DFT results

## Sc3FeAl3Sn2 in P-62m
r²SCAN results
ρλ product along the least favorable axis: 354 ×10⁻¹⁶ Ω m²

## GaAl2Te3 in C2/m
rVV10 results
average volume per atom: 32 Å^3/atom

## Cu5Au4Co in P3m1, No. 156
PET-OMat-S (machine-learned potential) results
Hill-averaged shear modulus G_H: 24.50 GPa
VRH-averaged elastic modulus E: 69.34 GPa
elastic constant C11: 198.3 GPa
elastic constant C12: 138.8 GPa
elastic constant C13: 95.01 GPa
elastic constant C33: 180.7 GPa

## CeLaCs2S4 in P-3m1, No. 164
HSE results
theoretical band gap: 2.9 eV

## SiPN3 in P21
r²SCAN results
remark: signs depend on the cell's orientation
Pockels coefficient r22: -1.00 pm/V
Pockels coefficient r43: 0.59 pm/V
Pockels coefficient r32: 0.58 pm/V
Pockels coefficient r12: 0.48 pm/V
Pockels coefficient r61: 0.35 pm/V
Pockels coefficient r41: -0.09 pm/V

## Ni2CoFeMn2 in P3m1, No. 156, +4.5% shear strain between [11-20] and [1-100]
PBEsol+DMFT results
largest lasting magnetic moment of any d shell in the paramagnetic regime: 3.465 μB
largest instantaneous d-shell magnetic moment: 3.637 μB

## ZnCN2 in R-3m, No. 166
G₀W₀@r2SCAN results
theoretical fundamental band gap from G₀W₀: 4.09 eV
experiment: ZnCN2 (I-42d): band gap = 4.32 eV (indirect gap)

## ε-In2S3, I substitutional on S, 1 in 18
r2SCAN+rVV10 results
theoretical max. energy gap near E_F: 0.844 eV
theoretical energy separation between the highest filled and lowest empty states: 0.000 eV
experiment: undoped In2S3 (I41/amd): band gap = 2.1 eV

## CdHg2MgS4 in I-42m, No. 121
r²SCAN results
high-frequency dielectric constant ε_∞ (r2SCAN): 6.24

## SnCsS3 in P-1, No. 2, (110) facet, 7.2 Å film
HSE results
⟨d_NN⟩: 2.548 Å
z_max − z_min of the slab's atomic positions: 5.968 Å
shortest nearest-neighbor distance: 2.089 Å

## Al9Pt3La2 in C2/c, No. 15
r²SCAN results
second-order elastic constant C46: 1.7 GPa

## Pd3YP in I4mm, No. 107
PET-OMAD-S (machine-learned potential) results
ΔE_f: -0.9 eV per atom